Calculated properties

1. trigonal magnesium antimonide (Mg3Sb2) (space group P-3m1): r2SCAN+rVV10 one-dimensional r.m.s. amplitude of vibration of magnesium atoms at 298 K 0.133 Å, one-dimensional r.m.s. amplitude of vibration of antimony atoms at 298 K 0.110 Å
2. cubic barium lanthanum gold oxide (Ba2LaAuO6) (space group Fm-3m): r2SCAN energy above hull (E_hull) 14 meV/atom, cohesive energy per atom 5.10 eV/atom, mass per unit volume 7.37 g/cc, formation energy per atom including spin-orbit coupling -2.279 eV/atom
3. monoclinic nickel vanadium oxide (NiVO2) (space group P21/m): r2SCAN ΔEf -1.82 eV/atom
4. orthorhombic SrSnOTe (space group Pnma): r2SCAN + spin-orbit coupling spin splitting ΔEVB 0.00 meV, k-linear spin-splitting coefficient of the valence band 0.00 eV Å, conduction-band spin splitting 0.00 meV, linear spin-splitting coefficient of the conduction band 0.00 eV Å
5. trigonal radium calcium americium oxide (Ra3CaAm2O9) (space group P-3m1): r2SCAN m*_DOS (electrons) 12 m₀, effective density of states for electrons at T = 300 K 1.1e+21 per cm³, separation between the lowest conduction band and the next one of the same spin 0.05 eV, hole effective mass mh* 4.8 m₀, density-of-states mass md* for holes 4.6 m₀, effective density of states for holes at T = 300 K 2.5e+20 per cm³
6. trigonal Te (space group P3121): PET-OMAD-S (machine-learned potential) (remark: without LO-TO splitting) highest-frequency Γ mode without LO–TO splitting 132 cm-1; vs experimental value: highest zone-centre phonon 142 cm⁻¹ (crystalline tellurium, Raman scattering)
7. monoclinic lead chloride (PbCl4) (space group C2/c), at 4.5 GPa: evGW@r2SCAN computed Eg (direct) 3.524 eV
8. cubic Ba6Sr2RhPt intermetallic (space group Fm-3m): r2SCAN reflectivity at 450 nm 48 %, reflectivity at 550 nm 49 %, reflectivity at 633 nm 52 %, reflectivity at 650 nm 51 %
9. triclinic silver magnesium fluoride (AgMgF6) (space group P-1): r2SCAN avg. Bader charge (Ag) 1.84 e, avg. Bader charge (Mg) 1.80 e, avg. Bader charge (F) -0.61 e
10. glassy Si0.16C0.63N0.07H0.14 (ρ = 2.438 g/cm³): r2SCAN+rVV10 (remark: a learned potential made the glass; this method failed its lab check; its conductivities tend to be low) κ at 300 K in the Allen-Feldman model 1.28 W/mK, α(300 K) 0.672 mm²/s
11. triclinic HHgCl3 (space group P-1): rVV10 (remark: without LO-TO splitting) highest-frequency Γ mode without LO–TO splitting 2551 cm-1
12. monoclinic C24H28EuLiN8S4 (space group C2): r2SCAN+rVV10 valence band edge splitting ΔEv between spin channels 0.06 eV, energy of the other spin channel's band edge above the conduction band minimum 2.40 eV
13. I4/mmm WSi2(001) with a P-1 HfZrO4(001) overlayer: r2SCAN+rVV10 (remark: an idealized interface; this method failed its lab check) inverse interfacial capacitance density in the optical limit -0.2 m²/F, added EOT (electronic response only) -0.1 Å
14. tetragonal copper indium selenide (CuInSe2) (space group I-42m): r2SCAN and r2SCAN+rVV10 largest linear electro-optic coefficient 4.93 pm/V, maximum electro-optic figure of merit n³r 90.5 pm/V, maximum electro-optic figure of merit n³r/ε (ε along the field) 8.16 pm/V
15. monoclinic ordered Sn0.25Si0.75O2 (space group C2): PBEsol computed Eg (direct) 3.518 eV
16. tetragonal Au3Mn2 intermetallic (space group I4/mmm): LDA (VWN) (remark: not the ground state) net spin moment 1.58 μ_B/atom
17. orthorhombic La4P3Se (space group Cmmm): r2SCAN mass per unit volume 5.39 g/cc, formation energy with respect to competing phases 1 meV/atom, cohesive energy per atom 5.54 eV/atom, density of states at the Fermi level 0.25 per eV per atom
18. LaSi5 (space group C2/m), (010) surface, ending in LaSi5 over LaSi5: r2SCAN mean of the two principal surface stresses (tension positive) 0.9 N/m
19. cubic Ni6GeSb (space group Fm-3m): r2SCAN mean atomic volume 11.9 Å^3/atom
20. hexagonal V4AuC2S (space group P-6m2), neutral sulfur-on-gold antisite, 32-atom cell, from the pure elements: PET-MAD-S 1.6 (machine-learned potential) defect formation enthalpy ΔHf -0.58 eV
21. tetragonal rhodium molybdenum oxide (Rh2MoO6) (space group P42/mnm): HSE06 + spin-orbit coupling σaa/τ at zero doping and T = 600 K 0.024 ×10¹⁸ per Ω m s, σaa/τ at zero doping and T = 900 K 0.31 ×10¹⁸ per Ω m s, ratio of c-axis electrical conductivity to relaxation time at 600 K without doping 0.025 ×10¹⁸ per Ω m s, ratio of c-axis electrical conductivity to relaxation time at 900 K without doping 0.31 ×10¹⁸ per Ω m s
22. monoclinic CaTa2O3(PO4)2 (space group C2/c), electrons: HSE06 + spin-orbit coupling Seebeck coefficient S at T = 600 K and doping concentration 1e+18 cm⁻³ -736 μV K⁻¹, Seebeck coefficient S at T = 600 K and doping concentration 1e+19 cm⁻³ -537 μV K⁻¹, Seebeck coefficient S at T = 600 K and doping concentration 1e+20 cm⁻³ -339 μV K⁻¹, Seebeck coefficient S at T = 600 K and doping concentration 1e+21 cm⁻³ -144 μV K⁻¹
23. NiSnOS (space group P-1): r2SCAN principal component of the electric field gradient at the nickel site -3.95 ×10²¹ V/m², quadrupole asymmetry parameter for nickel 0.31, magnitude of CQ(Ni) 15.5 MHz, highest pure quadrupole resonance frequency of nickel 7.86 MHz, principal component of the electric field gradient at the tin site -28.0 ×10²¹ V/m², quadrupole asymmetry parameter for tin 0.38
24. triclinic KSmHP3O10 (space group P-1), at 600 K: r2SCAN ω at 50% κph accumulation 41 cm-1, ω at 90% κph accumulation 345 cm-1